Computed values

CoPt2Cu (R-3m) / DFT (r2SCAN) / total magnetic moment per atom 0.61 μ_B/atom
Fe2Ni3Cu (P4/mmm) / DFT (PBEsol) / total magnetic moment per atom 1.10 μ_B/atom
Mn2IrGe (P4/mmm) / DFT (PBEsol) / total magnetic moment per atom 1.28 μ_B/atom
Si2Te3 (C2/m) / DFT (r2SCAN) / total magnetic moment per atom 0.00 μ_B/atom
Sc6Mn2Ag (Immm) / DFT (r2SCAN) / total magnetic moment per atom 0.35 μ_B/atom
MnCo3 (I4/mmm) / DFT (r2SCAN) / total magnetic moment per atom 2.27 μ_B/atom; vs expt.: Co0.75Mn0.25 (alloy, Fm-3m): saturation moment per atom = 0.5 μB (magnetisation)
Mg24Al15SbN32 (P1) / r2SCANh / total magnetic moment per atom 0.00 μ_B/atom
CrMn2GeN (P-4m2) / DFT (r2SCAN) / total magnetic moment per atom 0.00 μ_B/atom
Sr4Ta3VO12 (Im-3m) / r2SCAN+U / total magnetic moment per atom 0.10 μ_B/atom
VAu3 (Pm-3m) / optB88-vdW / total magnetic moment per atom 0.86 μ_B/atom
Al19CrO30 (P1) / r2SCAN+U / total magnetic moment per atom 0.06 μ_B/atom
Cs2Co3(N3)8 (P21/c) / DFT (r2SCAN) / total magnetic moment per atom 0.00 μ_B/atom